Q: What does PBEsol+DMFT give for RhPdNiAl (F-43m)?
A: The long-time d-shell moment in the paramagnet (maximum over sites) is 0.718 μ_B and the instantaneous d-shell moment (maximum over sites) is 1.131 μ_B.

Task: estimate the DFT (r2SCAN) result for orthorhombic RuW3V4 (Pmmm).
Answer: reflectance at 450 nm 55 %, reflectance at 550 nm 60 %, reflectance at 633 nm 63 % and reflectance at 650 nm 63 %

Task: estimate the DFT (r2SCAN) result for monoclinic Rb2PF8 (C2/m).
Answer: calculated band gap Eg 2.37 eV

Q: What does DFT (r2SCAN) give for tetragonal AlIn2Ti3 (P4/mmm)?
A: The worst-axis ρ0λ is 111 ×10⁻¹⁶ Ω m².

Task: estimate the r²SCAN+U result for tetragonal MoVAlO6 (P42nm).
Answer: TN 37 K, mean-field ordering temperature 88 K, Weiss temperature -34 K, width of the magnon spectrum 56 meV, speed of the fastest magnons 14 km s⁻¹ and slowest magnon speed 6.0 km s⁻¹

Q: What does DFT (r2SCAN) give for orthorhombic Sn6FeSc2 (Cmmm)?
A: The net magnetic moment μ is 0.00 μ_B/atom.

Q: What does DFT (r2SCAN) give for V5Se2S2 (C2/m) (+2.4% biaxial strain in the (001) plane)?
A: The distance from sulfur to the furthest atom in its first coordination sphere is 2.512 Å and the lattice strain perpendicular to the (001) planes is -1.530 %.

Task: estimate the r²SCAN+rVV10 result for monoclinic Sn5Se7 (C2/m) (300 K).
Answer: upper cut-off frequency enclosing 50% of the integrated spectral thermal conductivity κ(ω) for 100 nm grains 43 cm⁻¹ and upper cut-off frequency enclosing 90% of the integrated spectral thermal conductivity κ(ω) for 100 nm grains 103 cm⁻¹

Q: What does r²SCAN with spin–orbit coupling give for trigonal AgIrK2H6 (P-3m1)?
A: The spin splitting ΔEVB is 0.00 meV, the linear spin-splitting coefficient for holes is 0.00 eV Å, the CB spin splitting is 0.00 meV and the spin-splitting parameter α of the conduction band is 0.00 eV Å.

Task: estimate the r²SCAN+rVV10 result for Be(BH4)2 (C2/c).
Answer: energy above the ground-state hull 21 meV atom⁻¹, E_coh 3.31 eV per atom and mass per unit volume 0.74 g/cm^3
Experiment gives Be(BH4)2 (tetragonal, I41cd) a density of 0.604 g/cm³ (298 K).

Q: What does DFT (r2SCAN) give for hcp Ir (P63/mmc)?
A: The average volume per atom is 14.4 Å³/atom.
Measurements on Ir (Fm-3m) find a volume of 14.15 Å³/atom (diffraction).

Q: What does DFT (r2SCAN) give for alpha-Al4SiC4?
A: The lattice contribution to the thermal conductivity at 300 K, maximized over direction (Boltzmann equation, r2SCAN functional) is 32.24 W m-1 K-1 and the r2SCAN lattice thermal conductivity for 50 nm grains normalized to the bulk value at 300 K is 48.2 %.

Task: estimate the hybrid DFT (HSE06) result for hexagonal RbFeH2P2O6 (P63mc).
Answer: high-frequency dielectric constant ε∞ 2.81, refractive index n 1.68, optical birefringence 0.141, electronic zero-frequency reflectivity R(0) 0.064 and high-frequency polarizability α∞ 14.2 Å³ per formula unit

Q: What does DFT (r2SCAN) give for orthorhombic PtHf3N (Cmcm)?
A: The average volume per atom is 16.5 Å³/atom.

Task: estimate the DFT (r2SCAN) result for an orthorhombic Ag3Sb(010) slab (Pmmn) (outermost layer half a plane of AgSb, subsurface 2 Ag).
Answer: direction-averaged surface stress (tensile positive) 1.3 N/m

Task: estimate the DFT (r2SCAN) result for Mg14ZnGa (Amm2).
Answer: Zn 3d partial density of states at the Fermi level per eV per Zn atom 0.005, Ga 4s partial density of states at the Fermi level per eV per Ga atom 0.072 and Ga 4p partial density of states at the Fermi level per eV per Ga atom 0.47

Task: estimate the r²SCAN+rVV10 result for a film of AlB2-type YSi2(11-20) on rhombohedral SmSI(0001).
Answer: shortest nearest-neighbour distance across the interface 3.41 Å and interface dipole barrier 0.00 eV

Q: What does Boltzmann equation in r²SCAN+rVV10 give for rhombohedral InCdSbTe (R3m)?
A: The relative coherence contribution to the lattice thermal conductivity at 300 K (BTE, r2SCAN) is 1.08 %, the κL anisotropy (max/min) at 300 K from the r²SCAN phonon BTE is 1.07, the minimum over directions of the lattice thermal conductivity κl at 300 K from r2SCAN Boltzmann transport is 5.07 W m-1 K-1, the r2SCAN BTE mode-averaged phonon linewidth normalized by frequency at 300 K is 1.89 % and the BTE-calculated mean phonon thermal conductivity κph at 300 K using the r²SCAN functional is 5.30 W m-1 K-1.

Q: What does DFT (r2SCAN) give for the (10-16) surface of Sc4SbS3 (P63/mmc)?
A: The surface energy is 0.94 J m⁻².

Q: What does DFT (r2SCAN) give for rhombohedral InMg16Ba2 (R3m)?
A: The Ba 5d partial density of states at the Fermi level per eV per Ba atom is 1.12, the In 5s partial density of states at the Fermi level per eV per In atom is 0.036 and the In 5p partial density of states at the Fermi level per eV per In atom is 0.57.

Q: What does hybrid DFT (HSE06) give for LuScN2 (R-3m)?
A: The electron complexity factor (HSE06) is 4.8, the effective mass m* of electrons along the axis of smallest mass from the HSE06 hybrid functional is 0.23 m₀, the effective mass m* of electrons along the axis of largest mass from the HSE06 hybrid functional is 0.23 m₀, the assured n-type complexity factor calculated with the HSE06 hybrid functional is 4.8 and the assured m*_DOS,e (HSE06) is 0.65 m₀.

Task: estimate the PET-OMAD-S (machine-learned potential) result for monoclinic Al4PAs3 (Pm).
Answer: Hill-averaged shear modulus GH 36.48 GPa, Young's modulus E in the Hill approximation 93.42 GPa, Poisson's ratio (Hill) 0.280, estimated Vickers hardness (empirical correlation) 5.509 GPa, speed of sound (longitudinal, polycrystalline) 5.936 km s⁻¹ and transverse acoustic velocity vT in polycrystalline form 3.280 km s⁻¹

Task: estimate the r²SCAN with the gap of HSE06, with independent particles result for CaHgTi2O6 (Pmc21).
Answer: film extinction coefficient at 633 nm 0.00 and film RI at 633 nm 2.42

Q: What does r²SCAN+rVV10 give for C16H26Cl2N4O4Pt (P-1)?
A: The electron effective mass mn* (density of states) is 6.1 m₀, the electron effective density of states (Nc) at 300 K is 3.8e+20 per cm³, the splitting between the lowest and second-lowest conduction bands is 0.21 eV, the effective mass (holes) is 3.6 m₀, the mh* (DOS) is 4.1 m₀ and the NV (300 K) is 2.1e+20 per cm³.

Task: estimate the RPBE result for skutterudite RhAs3.
Answer: calculated band gap Eg 0.00 eV

Task: estimate the DFT (r2SCAN) result for tetragonal Sn2Co (I4/mcm).
Answer: shortest Co–Sn distance 2.72 Å

Q: What does PET-MAD-S 1.6 (machine-learned potential) give for orthorhombic AgPdSc (Cmcm) ([010], [100] shear strain component = +1.5%)?
A: The softest optical mode frequency at q = 0 (negative if unstable) is 59.46 cm⁻¹.

Task: estimate the DFT (r2SCAN) result for Mg3Cu4Ga4 (Immm).
Answer: real relative permittivity (n² − k²) at 633 nm -21 and dielectric loss factor ε″ at 633 nm wavelength 23

Task: estimate the r²SCAN with spin–orbit coupling result for hole-type charge carriers in tetragonal PrSF (P4/nmm).
Answer: thermoelectric power (TEP) at 600 K with doping of 1e+18 per cubic centimetre 661 μV/K, thermoelectric power (TEP) at 600 K with doping of 1e+19 per cubic centimetre 464 μV/K, thermoelectric power (TEP) at 600 K with doping of 1e+20 per cubic centimetre 276 μV/K and thermoelectric power (TEP) at 600 K with doping of 1e+21 per cubic centimetre 130 μV/K

Task: estimate the DFT (r2SCAN) result for cubic Ta2Zr (Fd-3m).
Answer: ε2 at 3 eV excluding the intraband (Drude) term 23 and ε2 at 5 eV excluding the intraband (Drude) term 11

Q: What does DFT (r2SCAN) give for tetragonal Al3Ga4Ba (P4/mmm)?
A: The real relative permittivity (n² − k²) at 633 nm is -4.0 and the dielectric loss factor ε″ at 633 nm wavelength is 27.

Q: What does DFT (r2SCAN) give for rhombohedral Ga2AlLaO6 (R-3)?
A: The hole eff. mass (directional harmonic avg.) is 1.634 m₀.